According to r²SCAN+U, MnBi₃O₆ (Cmc2₁, No. 36) has an energy above the convex hull of 75 meV atom⁻¹, a calculated density of 8.65 g/cm³ and a formation energy with SOC of -1.326 eV per atom. At the HSE06 level, 2H-MoTe₂ shows a calculated minimum direct band gap of 1.401 eV. Experimentally, MoTe2 (P63/mmc) has a smallest direct gap of 1.06 eV (spectroscopic ellipsometry). At the CHGNet 0.3.0 (machine-learned potential) level, VMo₃WC₅ (Amm2, No. 38) (uniaxial strain ε = -2% along [001]) shows an E(ε) − E(0) of 3.465 meV atom⁻¹ and a uniaxial stress (tension positive) of -5.329 GPa. At the PBEsol level, NiMo (Pmma, No. 51) (remark: doubtful) shows an average band velocity magnitude at E_F of 3.260 10⁵ m/s. According to r2SCAN, ThTc2 (P63/mmc) has a real dielectric function ε_1(633 nm) of -5.7 and an optical dielectric constant (imaginary part, 633 nm) of 38. At the SOGGA level, TiSrF₆ (R3̄m, No. 166) shows a calculated minimum direct band gap of 4.482 eV. At the r2SCAN level, Mn₃VHf₂ (R3̄m, No. 166) shows an imaginary dielectric function ε_2 (interband only) at 0.5 eV of 66, an imaginary dielectric function ε_2 (interband only) at 0.75 eV of 49, an imaginary dielectric function ε_2 (interband only) at 1 eV of 36, an imaginary dielectric function ε_2 (interband only) at 1.25 eV of 25, an imaginary dielectric function ε_2 (interband only) at 1.5 eV of 26 and an imaginary dielectric function ε_2 (interband only) at 2 eV of 23. According to r2SCAN, ZrLiCsS₃ (Cmcm, No. 63) has an elastic shear modulus of 26.0 GPa, a modulus of elasticity of 63.3 GPa, a Poisson's ratio ν of 0.22, a calculated density of 3.67 g/cm³, a bulk modulus of 34.8 GPa and a universal anisotropy of 1.1.